potassium palladium hydride KPd2H (space group Fd-3m, cubic)
functional: DFT-HSE06
computed band gap: 0.92 eV

barium copper oxide Ba2Cu2O3 (space group C2/m, monoclinic), (100)-oriented surface, slab thickness = 6.5 Å
functional: DFT-PBEsol
computed band gap: 1.65 eV

InAl3O6 (space group Pnma)
functional: DFT-HSE06
computed band gap: 4.93 eV

K2PbPaS4 (space group P2/m)
functional: r²SCAN+rVV10
computed band gap: 0.67 eV

strontium palladium oxide SrPd3O6 (space group Cmmm, orthorhombic)
functional: DFT-HSE06
computed band gap: 1.03 eV

Rb2LiPSe4 (space group Fddd, orthorhombic)
functional: DFT-HSE06
computed band gap: 2.68 eV

magnesium cadmium zinc telluride Mg2CdZnTe4 (space group P-4m2, tetragonal), P = 1.5 GPa
functional: DFT-HSE06
computed band gap: 2.52 eV

V7S8 (space group P3121)
functional: DFT-HSE06
computed band gap: 0.77 eV

GaAlAsN (space group P3m1)
functional: SCAN
computed band gap: 0.00 eV

LiPF6 (space group Fm-3m, cubic)
functional: DFT-r2SCAN
computed band gap: 8.53 eV

Nd2SiP (space group Cmcm, orthorhombic)
functional: DFT-HSE06
remark: 4f levels left out
computed band gap: 0.00 eV

NbCo3Te4 (space group P-43m)
functional: DFT (LDA)
computed band gap: 0.00 eV

NaSbSeS (space group R3m, rhombohedral)
functional: DFT-HSE06
computed band gap: 1.38 eV

In4AlPBi4 (space group I-4m2, tetragonal)
functional: HISS
computed band gap: 0.00 eV

hexagonal FeGe (space group P6/mmm), -3% uniaxial strain along [0001]
functional: r²SCAN-L
computed band gap: 0.00 eV
experimental value: unstrained FeGe (hexagonal kagome (CoSn type), P6/mmm): band gap 0 eV (metallic, no gap)

AuO (space group P21/c)
functional: DFT-HSE06
computed band gap: 1.17 eV

magnesium cadmium zinc sulfide MgCdZnS3 (space group Imm2, orthorhombic)
functional: r²SCAN+D3(BJ)
computed band gap: 2.49 eV

sodium indium titanium fluoride NaInTiF6 (space group P312, trigonal)
functional: DFT-PBEsol
computed band gap: 2.52 eV

cadmium beryllium telluride Cd3BeTe4 (space group P-43m, cubic)
functional: DFT-HSE06
computed band gap: 2.10 eV

D03 LaMg3
functional: DFT-r2SCAN
computed band gap: 0.00 eV
experimental value: band gap 0 eV (a metal, no gap)

strontium barium lead sulfide Sr2BaPbS4 (space group P2/m, monoclinic)
functional: GLLB-SC
computed band gap: 4.24 eV

TaWS2Te2 (space group P3m1, trigonal), -3.6% (0001) biaxial strain, out-of-plane dimension fixed
functional: OFR2
computed band gap: 0.00 eV

ScTaO3(SO4) (space group P1, triclinic)
functional: r²SCAN+rVV10
computed band gap: 4.25 eV

MgCd2ZnSO3 (space group Pm, monoclinic), +1.6% strain along [010], no Poisson relaxation
functional: HSE12s
computed band gap: 1.96 eV

platinum fluoride PtF3 (space group R-3c, rhombohedral)
functional: PBEsol+SOC
computed band gap: 0.00 eV

ZnRu2(NH3)6Br7 (space group P2_1/m, monoclinic)
functional: r²SCAN+rVV10
computed band gap: 1.04 eV

barium yttrium gallium telluride Ba2YGaTe5 (space group Cmc2_1, orthorhombic), start: r²SCAN
functional: GW (G0W0 from r²SCAN)
computed band gap: 1.48 eV
experimental value: band gap 1.08 eV (powder, diffuse reflectance)

FeAu4Cu3 intermetallic (space group Pmmm, orthorhombic)
functional: HISS
remark: doubtful: it relaxed to a cell whose proportions differ from the given one's by over 8%
computed band gap: 0.00 eV

HfTi2GeO8 (space group Cmmm, orthorhombic), in the HfSn2GeO8 lattice
functional: HSE03
computed band gap: 3.00 eV

strontium bismuth oxide Sr4Bi2O (space group I4/mmm, tetragonal)
functional: G0W0 with spin-orbit coupling
computed band gap: 1.42 eV

cadmium zinc selenide Cd3ZnSe4 (space group Amm2, orthorhombic)
functional: DFT-PBEsol
computed band gap: 0.53 eV

Cs2NbI5Br (space group I4mm, tetragonal)
functional: DFT-HSE06
computed band gap: 1.33 eV